First-principles data

formula; symmetry; system; functional; remark; result; expt.
GeMg8O16Si3; Pm; -; HSE06+BSE; -; "binding energy of the lowest direct exciton 0.946 eV; reflectance at 589 nm 7.422 %; refractive index at 589 nm 1.749"; -
LaNbO6Sr2; R-3; in the Ba2LaNbO6 lattice; HSE06+BSE; doubtful; "binding energy of the lowest direct exciton 0.955 eV; energy of the lowest bright exciton 4.232 eV; refractive index at 589 nm with excitons 2.191"; -
C2H6N10O2; P-1; at 3 GPa; G0W0+BSE; -; "binding energy of the lowest direct exciton 1.355 eV; energy of the lowest bright exciton 4.997 eV; refractive index at 589 nm with excitons 1.831"; -
As2Mg2O7; P-1; in the Mg2V2O7 lattice; HSE06+BSE; -; "binding energy of the lowest direct exciton 1.200 eV; energy of the lowest bright exciton 3.819 eV; refractive index at 589 nm with excitons 1.819"; -
BaCaO7V2; C2; -; HSE06+BSE; -; "binding energy of the lowest direct exciton 2.227 eV; energy of the lowest bright exciton 3.490 eV; refractive index at 589 nm with excitons 1.948"; -
RbO3Cl; P21/m; on the lattice of KO3Cl; HSE06+BSE; -; "binding energy of the lowest direct exciton 3.344 eV; energy of the lowest bright exciton 4.798 eV; refractive index at 589 nm with excitons 1.650"; unstrained RbO3Cl (R3m): refractive index = 1.484 (at 589 nm, along c)
huanzalaite (MgO4W); -; +1.6% (001) biaxial strain, out-of-plane dimension fixed; HSE06+BSE; -; "binding energy of the lowest direct exciton 1.044 eV; energy of the lowest bright exciton 3.975 eV; refractive index at 589 nm with excitons 2.196"; unstrained MgO4W (P2/c): refractive index = 1.988 (at 633 nm, least principal value, prism coupler)